DFT results

## tetragonal Pd3Mo (I4/mmm)
AM05 results
remark: without LO-TO splitting
highest-frequency Γ mode without LO–TO splitting: 226 cm⁻¹

## tetragonal Ba4SbBiO (I4mm)
PET-OMAD-S (machine-learned potential) results
remark: without LO-TO splitting
highest-frequency Γ mode without LO–TO splitting: 250 cm⁻¹

## monoclinic AuAgBa2O4 (C2/m), under +3.38% shear between [100] and [001]
PET-OMAD-S (machine-learned potential) results
remark: without LO-TO splitting
highest-frequency Γ mode without LO–TO splitting: 551 cm⁻¹

## orthorhombic gallium(II) sulfide (Fmm2)
DFT-LDA results
remark: without LO-TO splitting
highest-frequency Γ mode without LO–TO splitting: 370 cm⁻¹
lab value: GaS (layered hexagonal, P63/mmc): highest zone-centre phonon 359 cm⁻¹ (Raman spectroscopy)

## rhombohedral Bi2Sr3S4Te2 (R-3m)
r2SCAN+D3(BJ) results
remark: without LO-TO splitting
highest-frequency Γ mode without LO–TO splitting: 274 cm⁻¹

## orthorhombic Al3PAs2 (Imm2), biaxial ε∥ = -1.5%, (001) plane
r2SCAN meta-GGA results
remark: without LO-TO splitting
highest-frequency Γ mode without LO–TO splitting: 431 cm⁻¹

## CdCl2-type cobalt chloride
r2SCAN+U+rVV10 results
remark: without LO-TO splitting
highest-frequency Γ mode without LO–TO splitting: 256 cm⁻¹

## orthorhombic Al2InP3 (Imm2)
DFT (PBEsol) results
remark: without LO-TO splitting
highest-frequency Γ mode without LO–TO splitting: 438 cm⁻¹

## CaScCu2Si2 (P-3m1)
MACE-MPA-0 (machine-learned potential) results
remark: without LO-TO splitting
highest-frequency Γ mode without LO–TO splitting: 280 cm⁻¹

## In3GaP3As (R3m)
r2SCAN meta-GGA results
remark: without LO-TO splitting
highest-frequency Γ mode without LO–TO splitting: 358 cm⁻¹

## orthorhombic Al5GaAs6 (C222)
DFT (PBEsol) results
remark: without LO-TO splitting
highest-frequency Γ mode without LO–TO splitting: 383 cm⁻¹

## rhombohedral La4Ba2SO7 (R3m), biaxial ε∥ = +4.5%, (0001) plane
DFT (PBEsol) results
remark: without LO-TO splitting
highest-frequency Γ mode without LO–TO splitting: 430 cm⁻¹

## orthorhombic ZrAgYS4 (Imma)
r2SCAN meta-GGA results
remark: without LO-TO splitting
highest-frequency Γ mode without LO–TO splitting: 342 cm⁻¹

## cubic Rh3Ti (Pm-3m), ε_[111] = +1.5%, uniaxial
BEEF-vdW results
remark: without LO-TO splitting
highest-frequency Γ mode without LO–TO splitting: 219 cm⁻¹

## monoclinic Cd2SnSTe2 (C2/m)
MACE-MPA-0 (machine-learned potential) results
remark: without LO-TO splitting
highest-frequency Γ mode without LO–TO splitting: 162 cm⁻¹

## cubic InIrZrMg (F-43m), ε_[110] = +3%, uniaxial
DFT (PBEsol) results
remark: without LO-TO splitting
highest-frequency Γ mode without LO–TO splitting: 300 cm⁻¹